The electron affinity of iridium (Ir) is 151 kJ/mol. Argon (Ar) has no positive electron affinity: its atomic anion is unbound. Dysprosium (Dy) has an electron affinity of 1.5 kJ/mol. Sulfur (S)'s electron affinity is 200 kJ/mol.